Task: estimate the r2SCAN+rVV10 result for AgGaSnO2 (P1, triclinic).
Answer: formation energy -1.27 eV per atom

Task: estimate the r2SCAN+rVV10 result for tetragonal AlInP2(100) [zincblende (110)]/tetragonal CdGeAs2(110), coincidence cell 2 (remark: this method missed its lab check).
Answer: valence offset (film less substrate) -0.63 eV and conduction offset (film less substrate) 1.05 eV

Q: What does DFT-r2SCAN give for La2Rh2Sn (C2/c)?
A: The nearest neighbours (Rh–Rh) is 2.70 Å, the nearest neighbours (Rh–Sn) is 2.74 Å and the nearest neighbours (La–Rh) is 2.94 Å.

Task: estimate the r2SCAN+rVV10 result for an orthorhombic BaPd(010)/rhombohedral BaSiF6(10-10) junction.
Answer: shortest distance across 2.79 Å and interface dipole 0.10 eV

Task: estimate the PBEsol+DMFT result for MoSi3C4 (Fmm2).
Answer: largest lasting moment of a d shell in the paramagnet 1.501 μB and largest instantaneous moment of a d shell 2.153 μB

Task: estimate the DFT-r2SCAN result for BaMg2N2 (I4/mmm).
Answer: energy above hull 59 meV/atom, cohesive energy 3.77 eV/atom and density 4.50 g/cm³

Task: estimate the r2SCAN with spin–orbit coupling result for Ba2Ag5BiS6 (C2/m).
Answer: valence spin splitting 0.00 meV, valence spin splitting coefficient α 0.00 eV Å, conduction spin splitting 0.00 meV and conduction spin splitting coefficient α 0.00 eV Å

Task: estimate the DFT-PBEsol result for neutral antisite Sn on the Bi sublattice in In9SnBi2 (P4/mmm, tetragonal) (periodic cell with 24 atoms).
Answer: density of states within about 0.4 eV of the Fermi level 0.505 states/eV per atom

Q: What does DFT-r2SCAN give for Ta2V2Mo3 (C2/m, monoclinic)?
A: The interband ε2 (0.5 eV) is 111, the interband ε2 (0.75 eV) is 65, the interband ε2 (1 eV) is 39, the interband ε2 (1.25 eV) is 32, the interband ε2 (1.5 eV) is 30 and the interband ε2 (2 eV) is 26.

Task: estimate the DFT-r2SCAN result for Sr3MgAl (Cmcm).
Answer: shear modulus 14.2 GPa, Young's modulus 34.5 GPa, Poisson ratio 0.22, density 2.77 g/cm³, hydrostatic bulk modulus 20.4 GPa and universal anisotropy index 0.55

Task: estimate the r2SCAN+rVV10 result for a nanosheet of HfSTe (P2/m, monoclinic) (1L).
Answer: cleavage energy 0.31 J/m²

Task: estimate the DFT-r2SCAN result for HfCu6Al (Pmm2, orthorhombic).
Answer: plasma frequency 4.06 eV, rms Fermi velocity 4.70 ×10⁵ m/s, resistivity times mean free path 15.5 ×10⁻¹⁶ Ω m², lowest plasma frequency 3.59 eV, highest plasma frequency 4.30 eV and resistivity times mean free path along best axis 13.5 ×10⁻¹⁶ Ω m²

Q: What does DFT-r2SCAN give for Fe2RhCu (I4/mmm)?
A: The permittivity at 633 nm (ε1) is -6.9 and the permittivity at 633 nm (ε2) is 23.

Q: What does DFT-r2SCAN give for Ta2Ni9Au (P4/mmm, tetragonal)?
A: The plasma frequency is 2.80 eV, the rms Fermi velocity is 3.90 ×10⁵ m/s, the resistivity times mean free path is 26.4 ×10⁻¹⁶ Ω m², the lowest plasma frequency is 1.73 eV, the highest plasma frequency is 3.20 eV and the resistivity times mean free path along best axis is 20.6 ×10⁻¹⁶ Ω m².

Q: What does BLYP give for FeSi-type OsSi (P2_13, cubic)?
A: The formation energy is -0.16 eV per atom.
In experiments on OsSi (P213), the formation enthalpy is -65.2 kJ/mol (298 K).

Q: What does DFT-r2SCAN give for a (102) slab of CsCu4S3 (P4/mmm, tetragonal)?
A: The work function is 4.23 eV.

Task: estimate the DFT-r2SCAN result for ZrMnGe (P4/nmm, tetragonal).
Answer: nearest neighbours (Mn–Ge) 2.62 Å and nearest neighbours (Zr–Ge) 2.81 Å

Q: What does DFT-r2SCAN give for the (131) surface of Ti4Ta2C5 (C2/m) (ending in Ti4Ta2C5 over Ti4Ta2C5)?
A: The surface energy is 2.12 J/m².

Q: What does DFT-PBEsol give for a (11-20) slab of Y3AuZn2 (P-3m1, trigonal) (7.5 Å thick layer)?
A: The density of states within about 0.2 eV of the Fermi level is 1.036 states/eV per atom.

Q: What does PET-OMat-S (machine-learned potential) give for Ta2VWC3 (Cm, monoclinic)?
A: The volume is 11.7 Å³ per atom.

Q: What does DFT-r2SCAN give for bandylite (Cu[B(OH)4]Cl)?
A: The hole mass (in the ab plane) is 12 m_e and the hole mass (along c) is 0.75 m_e.

Task: estimate the r2SCAN+U and HSE06 result for wurtzite CoO (P63mc).
Answer: electronic permittivity 4.28, ionic permittivity 3.83, refractive index 2.07, birefringence 0.018, reflectance below the gap 0.121 and electronic polarisability 2.98 Å³ per formula unit
As measured, CoO (B1, Fm-3m) has a refractive index of 2.33 (at 589 nm). As measured, CoO (Fm-3m) has an electronic permittivity of 5.3 (experimental column of Table I).

Task: estimate the r2SCAN+rVV10 result for Cs6GaAs3 (P2_1/m, monoclinic).
Answer: field gradient Vzz (Ga) 13.8 ×10²¹ V/m², field gradient's asymmetry (Ga) 0.12, quadrupole coupling size (Ga) 57.1 MHz and highest NQR line (Ga) 28.6 MHz

Task: estimate the DFT-r2SCAN result for K2AuTeO6 (C2/m).
Answer: calculated band gap 0.00 eV

Task: estimate the r2SCAN with spin–orbit coupling result for hole carriers in Ba2RhTeO6 (R-3m, rhombohedral) (remark: The undoped crystal's own electrons and holes change the coefficient by 10 μV/K or more up to 10¹⁸ per cm³ at 900 K, and the second set's often at heavier doping and lower temperature too. Those values hang on the gap, and on giving electrons and holes the same relaxation time. r2SCAN usually makes a gap too narrow. HSE06 gives these bands a gap of 1.47 eV).
Answer: highest power factor over relaxation time (300 K) 3.8 ×10¹⁰ W/(m K² s), highest power factor over relaxation time (600 K) 8.6 ×10¹⁰ W/(m K² s) and highest power factor over relaxation time (900 K) 12 ×10¹⁰ W/(m K² s)

Task: estimate the r2SCAN+rVV10 with HSE06 band edges result for Mg on the Ga site in CdGaSbS (R3m, rhombohedral).
Answer: transition level above valence band (0/-1) 0.03 eV and transition level below conduction band (0/-1) 0.88 eV

Q: What does DFT-r2SCAN give for GeO2 (Ama2, orthorhombic)?
A: The elastic constant (C44) is 19.5 GPa, the elastic constant (C55) is 17.2 GPa and the elastic constant (C66) is 18.9 GPa.

Task: estimate the HISS result for Nb6Mo4CoRu (I4/mmm, tetragonal).
Answer: magnetic moment 0.06 μB per atom

Q: What does r2SCAN with HSE06 band edges give for a H interstitial in RbNa2BO3 (Pmmn, orthorhombic)?
A: The transition level above valence band (+1/0) is 2.90 eV and the transition level below conduction band (+1/0) is 1.95 eV.

Q: What does DFT-HSE06 give for BAs (P-6m2)?
A: The volume is 13.8 Å³ per atom.
Experiment gives BAs (F-43m) a volume of 13.63 Å³/atom (diffraction).

Task: estimate the r2SCAN+U result for Cs12Cu5V6O24 (C2/m, monoclinic).
Answer: formation energy -2.05 eV per atom

Task: estimate the r2SCAN+U result for RbNi(CO3)2 (C2/c).
Answer: field gradient Vzz (Rb) 5.68 ×10²¹ V/m², field gradient's asymmetry (Rb) 0.12, quadrupole coupling size (Rb) 18.3 MHz, highest NQR line (Rb) 9.19 MHz, field gradient Vzz (Ni) -4.20 ×10²¹ V/m² and field gradient's asymmetry (Ni) 0.04